Calculated properties

* Ga5PtU (P4/mmm): r²SCAN largest on-site spin moment (sphere-integrated) 2.18 Bohr magnetons; vs lab value: ordered moment 0.24 μB (for U, neutron diffraction)